DFT results

RbO$_2$H$_2$F (P$\bar{4}$2$_1$m) by r2SCAN meta-GGA => mean phonon frequency (Rb) 78 cm-1, mean phonon frequency (O) 402 cm-1, mean phonon frequency (H) 1741 cm-1, mean phonon frequency (F) 198 cm-1
Gd$_2$ZrO$_5$ (Cmcm), temp. 600 K by r2SCAN meta-GGA => cubic forces at classical thermal displacements percent of harmonic 20, four phonon percent of heat carrying phonons scattering 10, tunnelling percent of conductivity 11
Cs2LiBiCl6 (Fm-3m) by r²SCAN shifted to the HSE06 gap + SOC => onset of direct absorption at 10 per μm 3.88 eV, direct absorption at 589 nm 0.00 per μm, efficiency of an ideal solar cell 0.5 μm thick by direct absorption 0.1 %
Ag$_3$PdF$_6$ (Fmmm) by r2SCAN meta-GGA => mean spins with what they induce (Pd) 1 μB
MgMn$_2$Se$_3$ (Immm), (1 0 1) face, MnSe-terminated, with MgSe beneath, from the bulk band edges by r2SCAN meta-GGA => surface electron affinity 3.21 eV
Sr$_3$Se$_2$S (P$\bar{3}$m1) by r²SCAN+rVV10 => rms displacement along one axis at 298 K (Sr) 0.095 Å, rms displacement along one axis at 298 K (Se) 0.094 Å, rms displacement along one axis at 298 K (S) 0.096 Å
chalcopyrite AgGaSe$_2$ (I$\bar{4}$2d) by vdW-DF2 => elastic constant C33 47.4 GPa, elastic constant C44 18.1 GPa, elastic constant C66 20.1 GPa [lab value: C33 70.7 GPa (inelastic neutron scattering), C44 21.2 GPa (inelastic neutron scattering), C66 24.7 GPa (inelastic neutron scattering)]
amorphous Si15Te50S35 by r²SCAN+rVV10 (remark: a learned potential made the glass; the alloy has partly unmixed; this method failed its lab check; its conductivities tend to be low) => Allen-Feldman thermal conductivity (100 K) 0.120 W/(m K), Allen-Feldman thermal conductivity (150 K) 0.129 W/(m K), Allen-Feldman thermal conductivity (200 K) 0.133 W/(m K), Allen-Feldman thermal conductivity (250 K) 0.136 W/(m K), Allen-Feldman thermal conductivity (400 K) 0.140 W/(m K), Allen-Feldman thermal conductivity (500 K) 0.141 W/(m K)